| crystal | space group | theory | remark | result | lab value |
|---|---|---|---|---|---|
| (103)-oriented CeCrN₂ surface | No. 62 | r2SCAN meta-GGA | - | specific surface energy 1.6 J m-2 | - |
| La₁₂Rh₆Bi | No. 204 | r2SCAN meta-GGA | - | formation energy from the elements -0.7 eV atom⁻¹ | - |
| SrTiO3 | P21/m | r2SCAN meta-GGA | - | formation energy from the elements -3.4 eV atom⁻¹ | SrTiO3 (perovskite, Pm-3m): formation enthalpy = -397 kcal/mol (298 K) |
| Sr6MgTe8O22 | P1 | r2SCAN meta-GGA | - | computed min. direct gap 2.17 eV; computed band gap with SOC 2.16 eV | - |
| CuVO₃ | No. 161 | r2SCAN+U | - | density ρ 5.37 g/cm3; formation energy with respect to competing phases 78 meV/atom | - |
| bilayer GaGeSe | - | r2SCAN+rVV10 | this method failed a lab check: work of separation | work of separation 0.252 J m-2 | - |
| Hf₃Ti₃Sn | No. 176 | r2SCAN meta-GGA | - | magnetic polarization J 0.018 T; spin polarisation P(EF) 7 % | - |
| orthorhombic Ta₃N₅ | - | vdW-DF2 | - | formation energy from the elements -1.2 eV atom⁻¹ | formation enthalpy = -849.8 kJ/mol (powder, high-temperature oxide melt drop solution calorimetry) |
| C₇H₇N₃O₆ | No. 2 | r2SCAN+rVV10 | - | mean atomic volume 9 Å³/atom | volume = 9.99 Å³/atom (293 K, diffraction) |
| Ca₂AgGe | No. 123 | r2SCAN meta-GGA | - | worst-axis resistivity scaling figure of merit ρ0 × λ 34.3 ×10⁻¹⁶ Ω m² | - |
| TiTaN | No. 129 | DFT (PBEsol) | - | formation energy from the elements -1.2 eV atom⁻¹ | - |
| In₂Ga₄P₃Bi₃ | No. 156 | PET-OMat-S (machine-learned potential) | - | frequency of the lowest Γ-point optical mode (negative values denote imaginary frequencies) 16.88 cm⁻¹ | - |